Computed values

When YNiSiN (P4/nmm) is calculated with DFT-PBEsol, the lowest zone-center optical phonon frequency (negative if imaginary) is 139.3 cm-1, the orientation-averaged linear thermal expansion coefficient α$_{L}$(300 K) is 8.566 10⁻⁶/K, the thermodynamic Grüneisen parameter γ$_{th}$ at 300 K is 1.598, the constant-pressure heat capacity at 300 K is 83.88 J/(mol K) and the entropy at 298.15 K is 87.20 J/(mol K).
When the scandium zirconium oxide Sc$_{3}$ZrO (Pm$\bar{3}$m) is calculated with DFT-r2SCAN, the lowest zone-center optical phonon frequency (negative if imaginary) is 160.0 cm-1, the orientation-averaged linear thermal expansion coefficient α$_{L}$(300 K) is 10.70 10⁻⁶/K, the thermodynamic Grüneisen parameter γ$_{th}$ at 300 K is 1.386, the constant-pressure heat capacity at 300 K is 121.15 J/(mol K) and the entropy at 298.15 K is 153.15 J/(mol K).
When In5AsSb4 (I-4m2) is calculated with DFT-PBEsol, the lowest zone-center optical phonon frequency (negative if imaginary) is 34.14 cm-1, the orientation-averaged linear thermal expansion coefficient α$_{L}$(300 K) is 3.948 10⁻⁶/K, the thermodynamic Grüneisen parameter γ$_{th}$ at 300 K is 0.440, the constant-pressure heat capacity at 300 K is 241.6 J/(mol K) and the entropy at 298.15 K is 443.1 J/(mol K).
When Ga4PAs2Sb (P-42m) is calculated with DFT-PBEsol, the lowest zone-center optical phonon frequency (negative if imaginary) is 66.01 cm-1, the orientation-averaged linear thermal expansion coefficient α$_{L}$(300 K) is 5.598 10⁻⁶/K, the thermodynamic Grüneisen parameter γ$_{th}$ at 300 K is 0.685, the constant-pressure heat capacity at 300 K is 185.60 J/(mol K) and the entropy at 298.15 K is 265.44 J/(mol K).
When the calcium magnesium antimonide CaMg$_{2}$Sb$_{2}$ (P$\bar{3}$m1) (under 8 GPa) is calculated with DFT-PBEsol, the lowest zone-center optical phonon frequency (negative if imaginary) is 92.72 cm-1, the orientation-averaged linear thermal expansion coefficient α$_{L}$(300 K) is 8.011 10⁻⁶/K, the linear thermal expansion coefficient perpendicular to the c axis at 300 K is 6.731 10⁻⁶/K, the linear thermal expansion coefficient parallel to the c axis at 300 K is 10.57 10⁻⁶/K, the thermodynamic Grüneisen parameter γ$_{th}$ at 300 K is 1.104 and the constant-pressure heat capacity at 300 K is 116.40 J/(mol K).
As measured, Cu2ZnSnS4 (I-4) has a heat capacity of 190 J/(mol K) (polycrystal, 295 K, relaxation calorimetry). When stannite-type Cu$_{2}$ZnSnS$_{4}$ is calculated with DFT-PBEsol, the lowest zone-center optical phonon frequency (negative if imaginary) is 70.04 cm-1, the orientation-averaged linear thermal expansion coefficient α$_{L}$(300 K) is 7.898 10⁻⁶/K, the thermodynamic Grüneisen parameter γ$_{th}$ at 300 K is 0.985, the constant-pressure heat capacity at 300 K is 183.12 J/(mol K) and the entropy at 298.15 K is 252.88 J/(mol K).
When the scandium yttrium aluminum oxide Sc$_{2}$YAlO$_{6}$ (R$\bar{3}$) is calculated with PET-OMAD-S (machine-learned potential), the lowest zone-center optical phonon frequency (negative if imaginary) is 144.1 cm-1, the orientation-averaged linear thermal expansion coefficient α$_{L}$(300 K) is 5.408 10⁻⁶/K, the thermodynamic Grüneisen parameter γ$_{th}$ at 300 K is 0.884, the constant-pressure heat capacity at 300 K is 190.5 J/(mol K) and the entropy at 298.15 K is 164.0 J/(mol K).
We ran DFT-PBEsol on the indium gallium aluminum phosphide InGa$_{2}$Al$_{2}$P$_{5}$ (I$\bar{4}$m2) and found that its lowest zone-center optical phonon frequency (negative if imaginary) is 65.57 cm-1, its orientation-averaged linear thermal expansion coefficient α$_{L}$(300 K) is 3.433 10⁻⁶/K, its thermodynamic Grüneisen parameter γ$_{th}$ at 300 K is 0.498, its constant-pressure heat capacity at 300 K is 215.7 J/(mol K) and its entropy at 298.15 K is 262.8 J/(mol K).
We ran DFT-r2SCAN on GaAlAsN (P3m1) and found that its lowest zone-center optical phonon frequency (negative if imaginary) is 82.47 cm-1, its orientation-averaged linear thermal expansion coefficient α$_{L}$(300 K) is 8.351 10⁻⁶/K, its linear thermal expansion coefficient perpendicular to the c axis at 300 K is 11.51 10⁻⁶/K, its linear thermal expansion coefficient parallel to the c axis at 300 K is 2.043 10⁻⁶/K, its thermodynamic Grüneisen parameter γ$_{th}$ at 300 K is 1.200 and its constant-pressure heat capacity at 300 K is 83.84 J/(mol K).
When the Mg-Y-Al compound MgY$_{2}$Al (Fm$\bar{3}$m) is calculated with DFT-PBEsol, the lowest zone-center optical phonon frequency (negative if imaginary) is 157.7 cm-1, the orientation-averaged linear thermal expansion coefficient α$_{L}$(300 K) is 11.89 10⁻⁶/K, the thermodynamic Grüneisen parameter γ$_{th}$ at 300 K is 1.261, the constant-pressure heat capacity at 300 K is 96.88 J/(mol K) and the entropy at 298.15 K is 135.64 J/(mol K).
When NiB (Cmcm) is measured, the heat capacity is 34.63 J/(mol K) (298.15 K) and the standard entropy is 30.13 J/(mol K) (298.15 K). When the nickel boride NiB (Pnma) is calculated with DFT-r2SCAN, the lowest zone-center optical phonon frequency (negative if imaginary) is 175.3 cm-1, the orientation-averaged linear thermal expansion coefficient α$_{L}$(300 K) is 9.411 10⁻⁶/K, the thermodynamic Grüneisen parameter γ$_{th}$ at 300 K is 1.953, the constant-pressure heat capacity at 300 K is 38.24 J/(mol K) and the entropy at 298.15 K is 35.20 J/(mol K).
When GaAl$_{5}$N$_{5}$P (R3) is calculated with DFT-r2SCAN, the lowest zone-center optical phonon frequency (negative if imaginary) is 178.7 cm-1, the orientation-averaged linear thermal expansion coefficient α$_{L}$(300 K) is 3.486 10⁻⁶/K, the thermodynamic Grüneisen parameter γ$_{th}$ at 300 K is 0.781, the constant-pressure heat capacity at 300 K is 201.2 J/(mol K) and the entropy at 298.15 K is 154.2 J/(mol K).